Calculations on La2Pd2Sn in P4/mbm with SevenNet-l3i5 (machine-learned potential) yield a volume of 24.9 Å³/atom. With DFT (PBEsol), we obtain for Mo in Im-3m (+3% uniaxial strain along [001]) a volume of 15.6 Å³/atom. Measurements on unstrained Mo (Im-3m) find a volume of 15.58 Å³/atom (diffraction). Calculations on triclinic W$_{2}$FeMn$_{4}$LiO$_{12}$ in P1, #1 with r2SCAN+U yield a volume of 11.1 Å³/atom. With r2SCAN meta-GGA, we obtain for BaFe2N2 in C2/c a volume of 15.7 Å³/atom. With GAM, we obtain for hexagonal UAg$_{2}$F$_{6}$ in P$\bar{6}$2m, #189 a volume of 14.9 Å³/atom. With DFT (PBEsol), we obtain for monoclinic Au$_{2}$BiLuBa$_{2}$Te$_{6}$ in C2/m, #12 a volume of 30.7 Å³/atom. Calculations on GdFe3(BO3)4 in R32 with DFT (PBE) yield a volume of 10.3 Å³/atom. Measurements on it find a volume of 9.87 Å³/atom (297 K, diffraction). With DFT (PBEsol), we obtain for hexagonal Be$_{9}$O$_{6}$N$_{2}$ in P6$_{3}$/mmc, #194 a volume of 6.9 Å³/atom. With DFT (PBEsol), we obtain for CaMn2P2 in I4/mmm (-0.5% biaxial strain in the (001) plane) a volume of 14.3 Å³/atom. Calculations on orthorhombic ordered In$_{0.5}$Al$_{0.5}$N in Pmc2$_{1}$, #26 with r2SCAN meta-GGA yield a volume of 12.8 Å³/atom. Calculations on hexagonal Ni$_{2}$PTe$_{2}$ in P6$_{3}$/mmc, #194 with r2SCAN+rVV10 yield a volume of 19.6 Å³/atom. Calculations on Ba3MgTa2O9 in P-3m1 with AM05 yield a volume of 13.6 Å³/atom. Measurements on Ba3MgTa2O9 (P-3m1) find a volume of 13.65 Å³/atom (diffraction).